First-principles data

| formula | space group | case | theory | remark | result | measured |
|---|---|---|---|---|---|---|
| tetragonal Ta5Ge2Si | I4/mcm, no. 140 | - | r2SCAN meta-GGA | - | heat of formation -0.5 eV per atom | - |
| chalcopyrite MgGeAs2(001)/cubic BaZrO3(100) | - | - | r2SCAN+rVV10 | - | work of separation (WoS) 1.15 J m-2; d_min (film–substrate) 1.91 Å; interface dipole potential step ΔV 4.11 eV | - |
| hexagonal ZnKSb | P63/mmc, no. 194 | - | HISS | - | theoretical bandgap energy Eg from HISS 1.64 eV; theoretical HISS minimum direct gap minus fundamental gap 0.00 eV | - |
| monoclinic BaSe2S | Cc, no. 9 | - | r2SCAN+rVV10 | - | electron effective mass m* 1.40 m_0 | - |
| tetragonal InPd2Th2 | P4/mbm, no. 127 | - | r2SCAN meta-GGA | - | spectral extent of optical hyperbolicity 0.00 eV; average interband ε₂ between 800 and 2500 nm 41 | - |
| ZrIr2Si | Cmcm | (001) surface, 6.9 Å film | r2SCAN+SOC | - | work function 4.6 eV | - |
| rutile-type RuO2(110)/tetragonal SnO2(100) | - | - | r2SCAN+rVV10 | this method failed a lab check: work of separation | work of separation (WoS) 0.664 J m-2 | - |
| monoclinic SnHf3O8 | P2, no. 3 | at 300 K | r2SCAN meta-GGA | - | median phonon mean free path for heat conduction 58 nm; median heat-carrier speed 2.7 km/s; median lifetime of heat-carrying phonons 19 ps | - |
| triclinic C9H6FNO3S | P-1, no. 2 | - | r2SCAN+rVV10 | - | bulk modulus B 14 GPa | - |
| monoclinic lead(II) oxalate (PbC2O4) | C2/c, no. 15 | +1.6% biaxial strain in the (010) plane, other dimensions held | rev-vdW-DF2 | - | direction-averaged hole mass mh (harmonic mean) 1.722 m_0; elastic strain energy 1.159 meV/atom; average of the two in-plane principal stresses (tension taken as positive) 1.272 GPa | - |
| niobium tin carbide MAX phase | P63/mmc, no. 194 | - | optB86b-vdW | - | G (polycrystalline average) 84.5 GPa; E_iso 217 GPa; effective isotropic Poisson ratio 0.286; elastic constant C11 263 GPa; elastic constant C12 102 GPa; elastic constant C13 133 GPa | Young's modulus = 216 GPa |
| rhombohedral UEu3S6 | R-3, no. 148 | - | r2SCAN+rVV10 | - | worst-axis ρ0λ 197 ×10⁻¹⁶ Ω m²; spin polarisation of the current 100 % | - |